First-principles data

- YNi2P2 in P-3m1: PBEsol+DMFT γ 9.450 mJ/(mol K²)
- Ag1 O2 Pd1 in No. 47, +1% (001) biaxial strain: PBEsol+DMFT γ 3.960 mJ/(mol K²)
- TiCoIrAl in P4222: PBEsol+DMFT γ 19.148 mJ/(mol K²)
- Ti3Ir in Fm-3m: PBEsol+DMFT (remark: not the ground state) γ 21.960 mJ/(mol K²) [observed: Ti3Ir (Pm-3n): Sommerfeld coefficient = 22.48 mJ/(mol K²) (from the heat capacity, on a polycrystal)]
- Ag2 Co2 Cu1 in No. 160: PBEsol+DMFT γ 133.05 mJ/(mol K²)
- I3 Ru1 in No. 193: PBEsol+DMFT γ 14.452 mJ/(mol K²)
- NbMo2Si6 in C222: PBEsol+DMFT γ 6.210 mJ/(mol K²)
- CoRhAs2 in P21/m: PBEsol+DMFT γ 8.120 mJ/(mol K²)
- Sn2VMo2Se10 in P-3m1: PBEsol+DMFT γ 39.11 mJ/(mol K²)
- Co3 Ga1 in No. 221, under biaxial strain of +2% in the (001) plane, other dimensions fixed: PBEsol+DMFT γ 61.92 mJ/(mol K²)
- Sc2Ru3Co in R-3m, -1% uniaxial strain along [0001]: PBEsol+DMFT γ 16.458 mJ/(mol K²)
- Ge1 Ir1 Ti1 in No. 194: PBEsol+DMFT γ 4.395 mJ/(mol K²)
- Mg1 N1 V3 in No. 221, at the lattice parameters of MgTi3N: PBEsol+DMFT γ 62.30 mJ/(mol K²)
- Co1 Rh2 Se6 in No. 12: PBEsol+DMFT γ 7.344 mJ/(mol K²)
- Ge1 Ni1 in No. 198: PBEsol+DMFT γ 1.166 mJ/(mol K²)
- Sc3RuAl3Sn2 in P-62m, (10-10) surface, 12.0 Å film: PBEsol+DMFT γ 9.405 mJ/(mol K²)
- Nb2 S8 Ta1 W1 in No. 25: PBEsol+DMFT γ 16.10 mJ/(mol K²)
- As3 Fe2 Ti4 in No. 38: PBEsol+DMFT γ 55.935 mJ/(mol K²)
- Mo4 Ta2 W3 in No. 164: PBEsol+DMFT γ 8.640 mJ/(mol K²)
- IrCo5Ag2 in Amm2: PBEsol+DMFT γ 322.48 mJ/(mol K²)
- C1 Sn1 Ti1 Zr1 in No. 186, at the lattice parameters of ScZrSnC: PBEsol+DMFT γ 5.332 mJ/(mol K²)
- α-Ti in No. 194: PBEsol+DMFT γ 2.717 mJ/(mol K²) [observed: Sommerfeld coefficient = 3.47 mJ/(mol K²) (low-temperature calorimetry)]
- V2WSi2 in P4/mbm: PBEsol+DMFT γ 10.360 mJ/(mol K²)
- ThCr2Si2-type SrCo2Si2 in No. 139, -1% (001) biaxial strain: PBEsol+DMFT γ 4.660 mJ/(mol K²)